WMo2N2 (I4/mmm) | PBE | average volume per atom: 11 Å3/atom
AuCu2In (P-3m1) | PBEsol | average volume per atom: 16 Å3/atom
AuCu3-type YSn3 (Pm-3m) | PET-OMAD-S (machine-learned potential) | average volume per atom: 25 Å3/atom
cubic ReO3, biaxially strained by -1% in the (111) plane | r²SCAN | average volume per atom: 13 Å3/atom; vs observed: unstrained ReO3 (Pm-3m): volume 13.02 Å³/atom (diffraction)
Ba2As (R-3m) | r2SCAN+rVV10 | average volume per atom: 50 Å3/atom; vs observed: Ba2As (I4/mmm): volume 38.07 Å³/atom (diffraction)
InGaN2 (P3m1), biaxially strained by +1.2% in the (0001) plane | GFN1-xTB (tight binding) | average volume per atom: 15 Å3/atom
Sc3FeC4 (Immm) | r²SCAN | average volume per atom: 11 Å3/atom; vs observed: volume 11.16 Å³/atom (293 K, diffraction)
KNa2Nb2O2(PO4)3 (C2/c) | r²SCAN | average volume per atom: 13 Å3/atom
wurtzite BP | PBEsol | average volume per atom: 12 Å3/atom; vs observed: BP (F-43m): volume 11.68 Å³/atom (diffraction)
ZrVC2 (R-3m) | PET-OMAD-S (machine-learned potential) | average volume per atom: 11 Å3/atom
Sr6HgRe12O48 (P-3) | r²SCAN | average volume per atom: 19 Å3/atom
RuBi4I2 (I4/m) | rev-vdW-DF2 | average volume per atom: 34 Å3/atom